Reported measurements

[experimental] AgHgSI (Pmma, Z = 4, diffraction): unit cell volume = 465 Å³, or 29.06 Å³ per atom
[experimental] Tm (hcp, P63/mmc, 2 atoms per cell): unit cell volume = 60.22 Å³, or 30.11 Å³ per atom
[experimental] Ir3V (L1_2, Pm-3m, Z = 1): unit cell volume = 55.39 Å³, or 13.85 Å³ per atom
[experimental] CaSi2Au2 (I4/mmm, Z = 2, diffraction): unit cell volume = 187 Å³, or 18.70 Å³ per atom
[experimental] KMgH3 (perovskite, Pm-3m, Z = 1): unit cell volume = 64.48 Å³, or 12.90 Å³ per atom
[experimental] Ba2NaIO6 (Fm-3m, Z = 4, time-of-flight neutron powder diffraction): unit cell volume = 578.7 Å³, or 14.47 Å³ per atom
[experimental] MgSiP2 (I-42d, Z = 4): unit cell volume = 330.8 Å³, or 20.67 Å³ per atom
[experimental] Fe3C (Pnma, 16 atoms per cell, polycrystal, X-ray diffraction): unit cell volume = 155.2 Å³, or 9.70 Å³ per atom
[experimental] ZrGe2 (Cmcm, Z = 4, cell quoted from the structure determination in Acta Cryst. 10): unit cell volume = 213.4 Å³, or 17.78 Å³ per atom
[experimental] CdS (wurtzite, P63mc, Z = 2, 298 K): unit cell volume = 99.75 Å³, or 24.94 Å³ per atom
[experimental] Ni(HO)2 (P-3m1, 5 atoms per cell, powder, X-ray diffraction): unit cell volume = 38.66 Å³, or 7.73 Å³ per atom
[experimental] Ni5Te4Cl2O12 (C2/c, Z = 4, diffraction): unit cell volume = 1366 Å³, or 14.85 Å³ per atom
[experimental] As2Se3 (P21/c, Z = 4, diffraction): unit cell volume = 512.3 Å³, or 25.62 Å³ per atom
[experimental] SrCd (cubic, Pm-3m, 2 atoms per cell): unit cell volume = 64.14 Å³, or 32.07 Å³ per atom
[experimental] Fe3O4 (Fd-3m, 56 atoms per cell, 293 K, diffraction): unit cell volume = 591.6 Å³, or 10.57 Å³ per atom
[experimental] U3Sb4 (I-43d, 28 atoms per cell, diffraction): unit cell volume = 752.3 Å³, or 26.87 Å³ per atom
[experimental] B4C (alloy, R-3m, hexagonal axes, 45 atoms per cell): unit cell volume = 327.8 Å³, or 7.28 Å³ per atom
[experimental] C3H5O4N4Cl (P21/c, 68 atoms per cell, 150 K, diffraction): unit cell volume = 747.5 Å³, or 10.99 Å³ per atom
[experimental] ZrCo2 (C15, Fd-3m, Z = 8): unit cell volume = 336.1 Å³, or 14.01 Å³ per atom
[experimental] Na5BiP4O14 (P-1, Z = 2, diffraction): unit cell volume = 608.7 Å³, or 12.68 Å³ per atom
[experimental] CaH12CO9 (C2/c, Z = 4, 263 K, diffraction): unit cell volume = 771.1 Å³, or 8.38 Å³ per atom
[experimental] CsBa2Cr2F11 (I4/mmm, 32 atoms per cell, 293 K, diffraction): unit cell volume = 551.6 Å³, or 17.24 Å³ per atom
[experimental] YMn2Ge2 (ThCr2Si2 type, I4/mmm, 10 atoms per cell, powder, 293 K, neutron diffraction): unit cell volume = 172.2 Å³, or 17.22 Å³ per atom
[experimental] SmRh2 (MgCu2 type, Fd-3m, 24 atoms per cell): unit cell volume = 428.5 Å³, or 17.85 Å³ per atom
[experimental] TiN (Fm-3m, 8 atoms per cell): unit cell volume = 75.15 Å³, or 9.39 Å³ per atom
[experimental] Li (bcc, Im-3m, 2 atoms per cell): unit cell volume = 42.51 Å³, or 21.25 Å³ per atom
[experimental] Bi2TeSe2 (tetradymite type, R-3m, hexagonal axes, Z = 3): unit cell volume = 450.5 Å³, or 30.04 Å³ per atom
[experimental] TlSe (tetragonal, I4/mcm, 16 atoms per cell, single crystal, X-ray diffraction): unit cell volume = 450.2 Å³, or 28.14 Å³ per atom
[experimental] BaLiSbSe3 (Pbam, 48 atoms per cell, 293 K, diffraction): unit cell volume = 1394 Å³, or 29.05 Å³ per atom
[experimental] C6H11N2O5 (P-1, Z = 2, 200 K, diffraction): unit cell volume = 425.1 Å³, or 8.86 Å³ per atom
[experimental] Mg3N2 (body-centred cubic, Ia-3, 80 atoms per cell): unit cell volume = 979.1 Å³, or 12.24 Å³ per atom
[experimental] YFe2 (Laves phase, Fd-3m, 24 atoms per cell, X-ray powder diffraction): unit cell volume = 398.2 Å³, or 16.59 Å³ per atom